DFT results

Crystal & Space group & Case & measured & Theory & Remark & Result \\
\hline
tetragonal BaPt$_{2}$SnSb & No. 129 & - & - & DFT (r2SCAN) & - & V/N 24.1 Å³ per atom \\
rhombohedral TiMo(PO$_{4}$)$_{3}$ & No. 161 & - & - & hybrid DFT (HSE06) & - & calculated bandgap 1.86 eV \\
YBiO4 & I41/a & - & - & r²SCAN with spin–orbit coupling & The undoped crystal's own electrons and holes change the coefficient by 10 μV/K or more up to 10¹⁸ per cm³ at 900 K, and the second set's often at heavier doping and lower temperature too. Those values hang on the gap, and on giving electrons and holes the same relaxation time. r2SCAN usually makes a gap too narrow. HSE06 gives these bands a gap of 2.52 eV & undoped electrical conductivity over relaxation time at 900 K 0.0022 ×10¹⁸ per Ω m s \\
trigonal LaScZn$_{2}$Al$_{2}$ & No. 164 & - & - & DFT (r2SCAN) & - & magnitude of the Sc quadrupole coupling constant 7.92 MHz; position of the highest-frequency peak in the scandium NQR spectrum 1.70 MHz; electric field gradient V$_{zz}$ at Zn 4.31 ×10²¹ V/m²; quadrupole asymmetry parameter for zinc 0.00; magnitude of the Zn quadrupole coupling constant 12.7 MHz; position of the highest-frequency peak in the zinc NQR spectrum 3.81 MHz \\
Cr6N & P-31m & - & - & PET-MAD-S 1.6 (machine-learned potential) & - & lowest ω$_{opt}$(Γ) (< 0 if imaginary) 62.87 cm-1 \\
rhombohedral Mn$_{3}$SnCl$_{8}$ & No. 166 & - & - & r²SCAN+U+rVV10 & - & total magnetic moment per atom 0.00 Bohr magnetons per atom \\
monoclinic plutonium & No. 11 & - & - & DFT (PBEsol) & doubtful & shortest interatomic distance involving Pu 2.372 angstrom \\
Zr3Pd4Bi4 & I-42m & electrons & - & r²SCAN with spin–orbit coupling & The undoped crystal's own electrons and holes change the coefficient by 10 μV/K or more up to 10¹⁸ per cm³ at 600 K and up to 10¹⁹ at 900 K, and the second set's often at heavier doping and lower temperature too. Those values hang on the gap, and on giving electrons and holes the same relaxation time. HSE06 gives these bands a gap of 0.54 eV & 300 K Seebeck coefficient when doped to 1e+18 carriers per cubic centimeter -368 uV/K; 300 K Seebeck coefficient when doped to 1e+19 carriers per cubic centimeter -180 uV/K; 300 K Seebeck coefficient when doped to 1e+20 carriers per cubic centimeter -80 uV/K; 300 K Seebeck coefficient when doped to 1e+21 carriers per cubic centimeter -58 uV/K \\
rhombohedral Sc$_{2}$Co$_{3}$Ga & No. 166 & +1% axial strain in the [1$\bar{1}$00] direction & - & DFT (PBEsol) & - & lowest ω$_{opt}$(Γ) (< 0 if imaginary) 95.84 cm-1 \\
CaP4 & P21/c & - & - & r²SCAN shifted to the HSE06 gap & - & 589 nm refractive index along an indicatrix axis inclined at 19° to a 2.92; principal refractive index at 589 nm (axis inclined 10° to c) 3.32; refractive index along the b axis at 589 nm 3.44 \\
cubic MgHfCoPt & No. 216 & - & - & DFT (r2SCAN) & - & DOS at E$_{F}$ 0.31 per eV per atom \\
melt-quenched amorphous 43ZrO$_{2}$-36HfO$_{2}$-21MgO (mol%) & - & - & - & r²SCAN+rVV10 & a learned potential made the glass & ρ 6.732 g cm⁻³; modulus of elasticity 139.237 GPa; average cation coordination number 6.139; average bond length d$_{avg}$ 2.104 angstrom; energy of formation from the elements -3.574 eV atom⁻¹ \\
orthorhombic TaMnPt$_{2}$ & No. 47 & - & - & DFT (r2SCAN) & - & absolute local spin moment on Ta including SOC 0.17 Bohr magnetons; absolute local spin moment on Mn including SOC 3.84 Bohr magnetons \\
triclinic PbCd$_{3}$Se$_{2}$S$_{2}$ & No. 1 & Cm site ordering, fraction of unlike pairs = 54% & - & DFT (r2SCAN) & doubtful: it includes the strain energy of another functional's geometry & total energy with respect to the Cm configuration with 64% unlike-atom pairs 18.70 meV atom⁻¹ \\
Ge2SSeTe2 & C2, #5 & - & - & DFT (PBEsol) & - & lowest ω$_{opt}$(Γ) (< 0 if imaginary) 45.17 cm-1; lattice thermal conductivity (κ$_{xx}$ + κ$_{yy}$ + κ$_{zz}$)/3 at 300 K 1.056 W m-1 K-1; average lattice thermal conductivity of the isotopically pure crystal at 300 K 1.067 W m-1 K-1 \\
tetragonal Sc$_{2}$Co & No. 139 & - & - & DFT (r2SCAN) & - & electric field gradient V$_{zz}$ at Sc 0.04 ×10²¹ V/m²; electric field gradient V$_{zz}$ at Co 0.64 ×10²¹ V/m²; quadrupole asymmetry parameter for cobalt 0.00; magnitude of the Co quadrupole coupling constant 6.46 MHz; position of the highest-frequency peak in the cobalt NQR spectrum 1.39 MHz \\
rhombohedral NaBa$_{3}$BiO$_{6}$ & No. 167 & - & - & DFT (r2SCAN) & - & frequency ω of the strongest infrared-active mode 267 cm-1; absolute infrared intensity of the most intense band 1123 km/mol; combined IR intensity of all vibrational modes 6809 km/mol; maximum polar LO phonon wavenumber 552 cm-1 \\
orthorhombic Zr$_{2}$TiN & No. 71 & - & - & DFT (r2SCAN) & - & electric field gradient V$_{zz}$ at Zr 5.88 ×10²¹ V/m²; quadrupole asymmetry parameter for zirconium 0.27; magnitude of the Zr quadrupole coupling constant 25.0 MHz; position of the highest-frequency peak in the zirconium NQR spectrum 7.40 MHz; electric field gradient V$_{zz}$ at Ti -8.91 ×10²¹ V/m²; quadrupole asymmetry parameter for titanium 0.15 \\
NaB3O5 & P21/c & - & formation enthalpy -2299.1 kJ/mol, or -2.6476 eV/atom (monoclinic, 298 K) & B3LYP & - & heat of formation -2.62 eV atom⁻¹ \\
RhPd2Pt & P63/mmc & - & - & DFT (r2SCAN) & - & heat of formation 0.02 eV atom⁻¹ \\
orthorhombic ScHfGa$_{3}$ & No. 63 & - & - & DFT (r2SCAN) & - & volume-specific absorption cross-section σ$_{abs}$/V of a small sphere in H₂O (400–700 nm) 13 μm²/μm³; volume-specific absorption cross-section σ$_{abs}$/V of a small sphere in H₂O (700–1350 nm) 5.6 μm²/μm³ \\
orthorhombic NbIrGe & No. 62 & hole carriers & - & r²SCAN with spin–orbit coupling & The undoped crystal's own electrons and holes change the coefficient by 10 μV/K or more up to 10²¹ per cm³ at 300 K, up to 10²¹ at 600 K and up to 10²¹ at 900 K, and the second set's often at heavier doping and lower temperature too. Those values, of which some even have their sign reversed, hang on the overlap, and on giving electrons and holes the same relaxation time & max. power factor/τ (T = 300 K) 0.0080 ×10¹⁰ W/(m K² s); max. power factor/τ (T = 600 K) 0.097 ×10¹⁰ W/(m K² s); max. power factor/τ (T = 900 K) 0.28 ×10¹⁰ W/(m K² s) \\
SrAl2H8 & C2/m & - & - & hybrid DFT (HSE06) & - & calculated bandgap 4.63 eV \\
PbCdBr4 & P2/c & - & - & a hybrid's calculation of manganese's light (HSE06 ΔSCF on r²SCAN+U's structure, scaled to measurement) & - & E$_{em}$(Mn²⁺) 1.94 eV \\